NaNSe₃ in R3̄c | revPBE (remark: doubtful: it relaxed to a cell whose proportions differ from the given one's by over 8%; without LO-TO splitting) | highest Γ-point phonon frequency: 632 cm-1
TiMoC in I4̄m2 | DFT-PBEsol (remark: without LO-TO splitting) | highest Γ-point phonon frequency: 771 cm-1
NaBeH₃ in P2₁2₁2₁ | DFT-HSE06 (remark: without LO-TO splitting) | highest Γ-point phonon frequency: 1884 cm-1
nickel(II) sulfide in P4₂/mmc | DFT-PBEsol (remark: without LO-TO splitting) | highest Γ-point phonon frequency: 421 cm-1; vs experiment: NiS (R3m): highest zone-centre phonon 370 cm⁻¹ (Raman)
CsLiZnSe₂ in I4̄m2 | r2SCAN+rVV10 (remark: without LO-TO splitting) | highest Γ-point phonon frequency: 378 cm-1
wurtzite zinc telluride | DFT-PBEsol (remark: without LO-TO splitting) | highest Γ-point phonon frequency: 184 cm-1; vs experiment: ZnTe (zinc blende, F-43m): highest zone-centre phonon 177 cm⁻¹ (single crystal, 300 K, off-resonance Raman)
NaSnSi in P4/nmm | DFT-PBEsol (remark: without LO-TO splitting) | highest Γ-point phonon frequency: 249 cm-1
normal spinel magnesium orthostannate in Fd3̄m | DFT-PBE (remark: without LO-TO splitting) | highest Γ-point phonon frequency: 677 cm-1
VTa₃N₄ in P6̄m2 | DFT-r2SCAN (remark: without LO-TO splitting) | highest Γ-point phonon frequency: 652 cm-1
cubic titanium hydride | DFT (LDA) (remark: without LO-TO splitting) | highest Γ-point phonon frequency: 1344 cm-1
Sn2SBr2 in P-3m1 | r2SCAN+rVV10 (remark: without LO-TO splitting) | highest Γ-point phonon frequency: 212 cm-1
antiperovskite Ti₃InC | PET-OMAD-S (machine-learned potential) (remark: without LO-TO splitting) | highest Γ-point phonon frequency: 653 cm-1
RbB2F7 in Cm | r2SCAN+rVV10 (remark: without LO-TO splitting) | highest Γ-point phonon frequency: 1261 cm-1
GaAl2P3 in P3m1 | DFT-PBEsol (remark: without LO-TO splitting) | highest Γ-point phonon frequency: 441 cm-1
alpha-titanium, biaxial ε_∥ = -1.6%, (0001) plane | PET-MAD-S 1.6 (machine-learned potential) (remark: without LO-TO splitting) | highest Γ-point phonon frequency: 186 cm-1
MgPdBi in F-43m | DFT-PBEsol (remark: without LO-TO splitting) | highest Γ-point phonon frequency: 203 cm-1
HfZr₂TiN₄ in P4/mmm | DFT-PBEsol (remark: without LO-TO splitting) | highest Γ-point phonon frequency: 552 cm-1
Mg₂C₂AsN₃ in C2 | DFT-r2SCAN (remark: without LO-TO splitting) | highest Γ-point phonon frequency: 2337 cm-1
HfZrCAs in P3m1 | DFT-PBEsol (remark: without LO-TO splitting) | highest Γ-point phonon frequency: 531 cm-1
tetragonal silver thiogallate | PET-OMAD-S (machine-learned potential) (remark: without LO-TO splitting) | highest Γ-point phonon frequency: 349 cm-1; vs experiment: highest zone-centre phonon 368 cm⁻¹ (a transverse E mode)
MgSb₂ in I4/mcm | DFT-PBEsol (remark: without LO-TO splitting) | highest Γ-point phonon frequency: 269 cm-1
rock salt sodium bromide, at 1 gigapascals | DFT (LDA) (remark: without LO-TO splitting) | highest Γ-point phonon frequency: 170 cm-1; vs experiment: NaBr (Fm-3m): highest zone-centre phonon 135 cm⁻¹ (film, far-infrared transmission)
diamond cubic silicon in Fd3̄m, at 1.5 gigapascals | DFT-PBEsol (remark: without LO-TO splitting) | highest Γ-point phonon frequency: 516 cm-1; vs experiment: Si (Fd-3m) at ambient pressure: highest zone-centre phonon 521 cm⁻¹ (at room temperature, by Raman spectroscopy)
half-Heusler titanium cobalt antimonide, at 2 gigapascals | DFT-r2SCAN (remark: without LO-TO splitting) | highest Γ-point phonon frequency: 268 cm-1; vs experiment: TiCoSb (half-Heusler, F-43m) at ambient pressure: highest zone-centre phonon 264 cm⁻¹ (300 K, Raman spectroscopy)
zinc blende mercury telluride, at 4 gigapascals | DFT-PBEsol (remark: without LO-TO splitting) | highest Γ-point phonon frequency: 132 cm-1; vs experiment: HgTe (zinc blende, F-43m): highest zone-centre phonon 116 cm⁻¹ (film, 1.5 K, resonant Raman scattering)
LiBaAs in P-6m2, at 0.5 GPa | DFT-PBEsol (remark: without LO-TO splitting) | highest Γ-point phonon frequency: 370 cm-1
Janus SnSSe, (0001) in-plane biaxial strain of +3%, no out-of-plane cell relaxation | PBE+D3(BJ) (remark: without LO-TO splitting) | highest Γ-point phonon frequency: 286 cm-1
ordered Mg₀.₅Zn₀.₅O in P4̄m2, biaxial ε_∥ = +1.2%, (100) plane | PET-MAD-S 1.6+D3(BJ) (machine-learned potential) (remark: without LO-TO splitting) | highest Γ-point phonon frequency: 541 cm-1
BaHgBO₃ in C2/m | r2SCAN+rVV10 (remark: without LO-TO splitting) | highest Γ-point phonon frequency: 1241 cm-1
D022 VAl3 in I4/mmm | DFT-PBE (remark: without LO-TO splitting) | highest Γ-point phonon frequency: 378 cm-1
rock salt yttrium monosulfide in Fm3̄m | DFT-PBEsol (remark: without LO-TO splitting) | highest Γ-point phonon frequency: 299 cm-1
cubic ReO3 in Pm-3m, -2.25% uniaxial strain along [110], other dimensions held | PET-OMAD-S (machine-learned potential) (remark: without LO-TO splitting) | highest Γ-point phonon frequency: 786 cm-1